First-principles data

Ti6Si2CF6 in P-31m was studied in rMS-RPBEl (remark: doubtful: it includes the strain energy of another functional's geometry), where its formation energy equals -1.7 eV per atom. the Ta-Nb compound Ta11Nb5 in Pm was studied in r²SCAN, where its formation energy equals 0.0 eV per atom. the Mg-Zn-Al compound MgZnAl in Imma was studied in r2SCAN+SOC, where its formation energy equals -0.1 eV per atom. SrCaW2O8 (strontium calcium tungsten oxide) in I-4 was studied in r²SCAN, where its formation energy equals -2.9 eV per atom. Within r2SCAN+rVV10, Ca5Bi2As2 (calcium bismuth arsenide) in Cmce is found to have a formation energy of -1.2 eV per atom. MnSb2O6 in P-31m was studied in N12, where its formation energy equals -1.4 eV per atom. InSiTe in R-3m was studied in r2SCAN+rVV10, where its formation energy equals -0.2 eV per atom. chalcopyrite AgGaTe2 was studied in r²SCAN, where its formation energy equals -0.3 eV per atom. Measurements on it find a formation enthalpy of -140.2 kJ/mol, or -0.3633 eV/atom. Within r²SCAN, Hf2RuIr in P4/mmm is found to have a formation energy of -0.9 eV per atom. Within MACE-MPA-0 (machine-learned potential), ZrRuAuZn in I-4m2 is found to have a formation energy of -0.3 eV per atom. Within r2SCAN+U, La5Mo4O16 in P1 is found to have a formation energy of -3.0 eV per atom. Within r²SCAN, Mg2Sn3O8 (magnesium tin oxide) in P6_3mc is found to have a formation energy of -2.1 eV per atom. Sr2HfNbO6 (strontium hafnium niobium oxide) in P4/mmm was studied in r²SCAN, where its formation energy equals -3.3 eV per atom. Na2TmYTe4 in P2/m was studied in r2SCAN+rVV10, where its formation energy equals -1.6 eV per atom. Within r²SCAN, Ce3Pu2O9 (cerium plutonium oxide) in I-4m2 is found to have a formation energy of -3.6 eV per atom. the Co-Ni-Al compound Co5Ni4Al11 in R-3m was studied in r²SCAN, where its formation energy equals -0.6 eV per atom. Within AM05, the Gd-Rh compound GdRh2 in Fd-3m is found to have a formation energy of -0.7 eV per atom. In the lab, it shows a formation enthalpy of -0.678 eV per atom (by direct synthesis calorimetry). Within r²SCAN, the Sc-Ag-Zn-Al compound Sc4AgZnAl2 in R-3m is found to have a formation energy of -0.4 eV per atom. β-PbO2 in P42/mnm was studied in SCAN, where its formation energy equals -0.8 eV per atom. Experiment gives it a formation enthalpy of -66.3 kcal/mol (298 K). Within r²SCAN, MnPd12Cu6 in R-3 is found to have a formation energy of -0.1 eV per atom. Within r2SCAN+rVV10, Tl3MnSn2Se6 (thallium manganese tin selenide) in C2/m is found to have a formation energy of -0.5 eV per atom. Within r²SCAN, Ba3InZr2O9 (barium indium zirconium oxide) in P-3m1 is found to have a formation energy of -3.1 eV per atom. Within r²SCAN, CuU2Si2O10(OH)2·6H2O in P-1 is found to have a formation energy of -1.8 eV per atom. Zn16Ti7SnO32 (zinc titanium tin oxide) in C2/m was studied in r2SCANh, where its formation energy equals -2.3 eV per atom. Within PET-MAD-S 1.6 (machine-learned potential), Hf2ZrTaW4Si4 in Amm2 is found to have a formation energy of -0.4 eV per atom. the Sr-Pd-Sn compound SrPdSn2 in Cmcm was studied in OFR2, where its formation energy equals -0.7 eV per atom. Within r2SCAN+rVV10, Tl2AgPbBr5 (thallium silver lead bromide) in Cmc2_1 is found to have a formation energy of -0.9 eV per atom. Au3NbSe4 (gold niobium selenide) in P-43m was studied in r2SCAN+rVV10, where its formation energy equals -0.3 eV per atom. the Nb-Al compound Nb5Al in C2/m was studied in r²SCAN, where its formation energy equals -0.1 eV per atom. Within r²SCAN, Au5In4Sn in I4/m is found to have a formation energy of -0.2 eV per atom. Within r²SCAN, Hg5Zn2Te7 in R-3m is found to have a formation energy of -0.1 eV per atom. Within r²SCAN, La3Rh3Sb4 (lanthanum rhodium antimonide) in I-43d is found to have a formation energy of -1.0 eV per atom.